Simulation summary

[HSE03] In7PAs6 in R3m: theoretical smallest direct gap = 0.329 eV
[r²SCAN+rVV10] film of Au(111) on PbF2(111) (fluorite type): spacing = 2.64 Å
[r²SCAN+rVV10 with HSE06 band edges] Cu₂MgSiTe₄ in I4̄2m, tetragonal, Ho-for-Cu substitution, under the most favorable growth conditions for the defect (remark: further charges may be stable): formation energy with Fermi level at valence band top (charge +2) = 1.52 eV, formation energy with Fermi level at valence band top (charge +1) = 2.20 eV, formation energy with Fermi level at valence band top (charge 0) = 3.08 eV
[r²SCAN+U] tavorite-type Fe(SO4)(OH): formation energy = -1.54 eV per atom
[DFT (r2SCAN)] (101)-oriented Sr2IrO4 surface in #139, a half layer of Sr termination above O: work function = 2.10 eV
[r²SCAN + spin-orbit coupling] Fr3Ir2O6 in R-3 (remark: may be wrong, to judge by measurements): magnetic anisotropy constant = -58.3 MJ/m³, magnetic anisotropy energy = -42 meV per magnetic atom
[MVS] CsLiCdO2 in P3m1: theoretical band gap = 2.19 eV
[r²SCAN+U] BaInCrF6 in #156: nearest neighbours (Cr–F) = 1.91 Å, nearest neighbours (In–F) = 2.73 Å, nearest neighbours (Ba–F) = 2.76 Å
[r²SCAN+U] CuFeAlO4 in #91, at T = 600 K: cubic forces at classical thermal displacements percent of harmonic = 22, four phonon percent of heat carrying phonons scattering = 11, tunnelling percent of conductivity = 44
[r²SCAN+U] Mg3V5O4(BO3)4 in #1: elastic constant (C44) = 106 GPa, elastic constant (C55) = 48.9 GPa, elastic constant (C66) = 56.0 GPa, elastic constant (C14) = -4.3 GPa, elastic constant (C15) = 0.8 GPa, elastic constant (C16) = -1.8 GPa
[DFT (r2SCAN)] Ni3Ir2Cu in #70: states at the Fermi level = 0.97 per eV per atom
[r²SCAN+U] cubic BaFeO3 in #221: volume = 12.4 Å³ per atom [experiment: BaFeO3 (R3m): volume = 13.08 Å³/atom (293 K, diffraction)]
[DFT (r2SCAN)] Rb3Po4O12 in #229: formation energy = -1.04 eV per atom
[DFT (r2SCAN)] Li2BeSiS4 in #82, at T = 300 K: lattice thermal conductivity = 16 W/(m K), isotopically pure lattice thermal conductivity = 16 W/(m K), lattice thermal conductivity in 100 nm grains = 8.4 W/(m K), lattice thermal diffusivity = 8.4 mm²/s, isochoric heat capacity = 1.87 MJ/(m³ K), heat capacity weighted anharmonic linewidth percent of frequency = 0.91
[DFT (r2SCAN)] Ga0.875Fe0.125As in F-43m, random alloy (remark: HSE06's gap comes out narrower than the semilocal one, so one of them is wrong): mean nearest neighbour distances (Ga–As) = 2.46 Å, mean nearest neighbour distances (Fe–As) = 2.43 Å
[DFT (r2SCAN)] V2RhC in #166: colour CIELAB (L*) = 83, colour CIELAB (a*) = 1, colour CIELAB (b*) = 1, colour CIELAB (C*) = 2